Simulation summary

InBN$_2$ in P-4m2, 3 GPa by GGA-PBEsol -> volume 9.8 Å³ per atom
KIrF6 in R-3m, (11-20) surface, 11.4 Å film by HSE -> calculated band gap 1.48 eV
Mn$_3$N in P6$_3$22 by PET-OMat-S (machine-learned potential) (remark: not the ground state) -> lowest optical phonon at the zone centre (negative if imaginary) 134.1 cm⁻¹
La$_2$Ni$_9$Al in Cmmm by r²SCAN -> spin polarisation of the current, negative for the minority spin 21 %, lowest plasma frequency of any direction 2.84 eV, highest plasma frequency of any direction 3.12 eV, resistivity times mean free path 16.8 10⁻¹⁶ Ω m², resistivity times mean free path, along the best axis 16.2 10⁻¹⁶ Ω m², resistivity times mean free path, along the worst axis 17.9 10⁻¹⁶ Ω m²
La2Pt3Sn5 in Cmc21 by r²SCAN -> plasma frequency 1.75 eV, rms Fermi velocity 3.29 ×10⁵ m/s, resistivity times mean free path 58.0 ×10⁻¹⁶ Ω m², lowest plasma frequency 1.38 eV, highest plasma frequency 1.96 eV, resistivity times mean free path along best axis 48.4 ×10⁻¹⁶ Ω m²
HfZrN in P2/m by r²SCAN -> density 9.851 g/cm³, mean distance to the nearest neighbour 2.257 Å, mean distance from Hf to its 3 nearest neighbours 2.246 Å, mean distance from Zr to its 3 nearest neighbours 2.292 Å
Fr$_2$PdF$_6$ in Fm-3m by HSE -> volume 22.4 Å³ per atom
Zn2Ga in Pnma by r²SCAN -> states at the Fermi level 0.23 per eV per atom
ZrWMoO$_8$ in R3 by r²SCAN -> electrons per atom (filled shells, O 2p) 4.8, band centre from the valence band top (filled shells, O 2p) -2.14 eV
wurtzite-stannite Cu$_2$CdGeS$_4$ in Pmn2$_1$ by revPBE -> lattice constant a 7.841 Å, lattice constant b 6.681 Å, lattice constant c 6.404 Å; vs observed: a = 7.702, b = 6.549, c = 6.293 Å (orthorhombic wurtzite-like, diffraction, on the paper's own axes)
TiTaGe2As2 in P4mm by r²SCAN -> volume 16.7 Å³ per atom
Ag$_3$ZnIn$_2$ in P4/mmm, same cell size and shape as Mg$_3$ZnIn$_2$ by LDA -> density of states within about 0.2 eV of the Fermi level 0.331 states/eV per atom
delafossite CuAlO$_2$ in R-3m, temperature: 300 by r²SCAN -> lattice thermal conductivity along c at 300 K by the Boltzmann equation in r2SCAN 75.89 W/(m K); vs observed: thermal conductivity = 3.5 W/(m K) (delafossite, 298 K, bulk material)
Ba2CuTeO6 in #12 by r2SCAN+rVV10, corrected for spin-orbit coupling -> formation energy -2.08 eV per atom
Na2PbSnCl6 in R3, -1% uniaxial strain along [0001] by r²SCAN -> lowest optical phonon at the zone centre (negative if imaginary) 53.01 cm⁻¹, mean electronic relative permittivity 3.371, long-wavelength refractive index (mean over directions) 1.836, birefringence (extraordinary less ordinary index) -0.011
SrCa$_2$PbSe$_4$ in P2/m by r2SCAN+rVV10 -> field gradient Vzz (Sr) -1.03 ×10²¹ V/m², field gradient's asymmetry (Sr) 0.34, quadrupole coupling size (Sr) 7.63 MHz, highest NQR line (Sr) 1.26 MHz, field gradient Vzz (Pb) 0.27 ×10²¹ V/m², field gradient's asymmetry (Pb) 0.88